DFT results

| crystal | symmetry | system | method | result | experimental value |
|---|---|---|---|---|---|
| Fe<sub>4</sub>Ni<sub>4</sub>C | I4/mmm, #139 | - | DFT-r2SCAN | maximum on-site magnetic moment 2.60 Bohr magnetons; net magnetization 1.61 T; spin polarization ratio at the Fermi energy (absolute value) 31 %; energetic preference for ferromagnetism over the lowest-lying alternative ordering 79 meV per magnetic atom | - |
| BN | F-43m, #216 | +0.5% biaxial strain in the (111) plane | DFT-PBE | m<sub>e</sub>* 0.39 m_e | - |
| antiperovskite Mg<sub>3</sub>AsN | - | - | HSE06, on the structure from HSEsol | ε<sub>∞</sub> (HSE06) 8.52 | - |
| Pd<sub>2</sub>Pt<sub>2</sub>Si<sub>3</sub>Ge | Pm, #6 | - | DFT-PBEsol | heat of formation -0.64 eV per atom | - |
| CsZnBO<sub>3</sub> | P2<sub>1</sub>3, #198 | - | DFT-HSE06 | calculated minimum direct band gap 4.49 eV; density 4.13 g/cm³; ΔE vs. competing phases 49 meV/atom | - |
| TiNiSi-type MnNiGe | - | - | DFT-r2SCAN | G-modulus 53 GPa; Young's modulus (Y) 138 GPa | - |
| Na<sub>2</sub>Si<sub>2</sub>O<sub>5</sub> | Ccc2, #37 | - | DFT-r2SCAN | density 2.45 g/cm³; ΔE vs. competing phases 17 meV/atom; E<sub>coh</sub> 5.57 eV per atom | Na2Si2O5 (phase not stated): density = 2.496 g/cm³ |
| tetragonal CaC<sub>2</sub> | - | -1.5% uniaxial strain along [110] | DFT-r2SCAN | energy relative to the unstrained structure 1.384 meV/atom; uniaxial stress (tension positive) -1.770 GPa | - |
| Ga<sub>18</sub>In<sub>18</sub>N<sub>36</sub>:Cd (thickness 250 nm, background doping 1e17 cm⁻³) | - | - | VASP (HSE06 on PBE+U geometries) | η 15.4 % | - |
| MgGeO<sub>3</sub> | R32, #155 | - | r²SCAN, averaged at 300 K | average hole effective mass 4.15 m_e | - |
| CsCl | F-43m, #216 | - | PBE+D3 | atomic volume 59.6 Å3/atom | CsCl (Pm-3m): volume = 35.04 Å³/atom (diffraction) |
| Ga2SeS | Cm | - | PBEsol+D3(BJ) | atomic volume 22.0 Å3/atom | - |